DFT results

When ordered Sc2Se1.75S1.25 in C2 is calculated with PET-MAD-S 1.6 (machine-learned potential), the average volume per atom is 23.0 Å3/atom.
When Mg5Bi in Cmmm is calculated with r2SCAN, the principal component of the electric field gradient at the bismuth site is 15.5 ×10²¹ V/m², the quadrupole asymmetry parameter for bismuth is 0.19, the Bi quadrupolar coupling magnitude is 158 MHz and the highest zero-field quadrupole resonance frequency of the Bi nuclei is 26.3 MHz.
We ran r2SCAN on Sc2AlGe in P21/m and found that its average QTAIM charge of Sc is 1.45 e, its average QTAIM charge of Al is -0.54 e and its average QTAIM charge of Ge is -2.36 e.
We ran r2SCAN on Ta4GaSiC2 in P-6m2 and found that its principal component of the electric field gradient at the carbon site is 0.00 ×10²¹ V/m².
We ran r2SCAN on wadeite-type Rb2SnSi3O9 (at 300 K) and found that its third- to second-order force ratio F_3/F_2 in percent at classical thermal displacements is 14, its 4ph percentage of the scattering rate of heat-carrying modes is 15 and its percentage contribution of tunneling to thermal conductivity is 18.
We ran r2SCAN on MgZrIn2 in Cmmm and found that its Zr quadrupolar coupling magnitude is 28.9 MHz, its highest zero-field quadrupole resonance frequency of the Zr nuclei is 8.60 MHz, its principal component of the electric field gradient at the indium site is -15.6 ×10²¹ V/m², its quadrupole asymmetry parameter for indium is 0.44, its In quadrupolar coupling magnitude is 290 MHz and its highest zero-field quadrupole resonance frequency of the In nuclei is 47.6 MHz.
We ran HSE06 on F on O's site in cristobalite-type BPO4 in I-4 and found that its trap level E_t − E_v (+1/−1) is 5.43 eV and its trap depth E_c − E_t (+1/−1) is 4.08 eV.
We ran HSE06 on GdTiTaO6 in Pnc2 and found that its computed E_g is 5.18 eV.
We ran r2SCAN+rVV10 with HSE06 band edges on a vacancy on the Br sublattice in thorium nitride bromide (ThNBr) in P4/nmm (in the growth that favours it most) (remark: further charges may be stable) and found that its ΔH_f (E_F = E_VBM + E_g/2) is -0.13 eV.
We ran r2SCAN on Nb6PtAg in Pm-3 and found that its cell parameter a is 5.196 angstrom.
We ran r2SCAN on BaCuAs in P63/mmc and found that its density ρ is 6.077 g/cm^3, its mean nearest-neighbor separation is 2.807 angstrom, its cell parameter a is 4.341 angstrom, its length of lattice vector c is 9.237 angstrom and its mean nearest-neighbour (NN) distance of arsenic for a coordination number of 3 is 2.506 angstrom. As measured, it has a = 4.372 Å (X-ray diffraction).
When SrCoO3 in R-3m is calculated with r2SCAN+U, the Co quadrupolar coupling magnitude is 172 MHz, the highest zero-field quadrupole resonance frequency of the Co nuclei is 36.9 MHz, the principal component of the electric field gradient at the oxygen site is 14.0 ×10²¹ V/m², the quadrupole asymmetry parameter for oxygen is 0.23, the O quadrupolar coupling magnitude is 8.64 MHz and the highest zero-field quadrupole resonance frequency of the O nuclei is 2.57 MHz.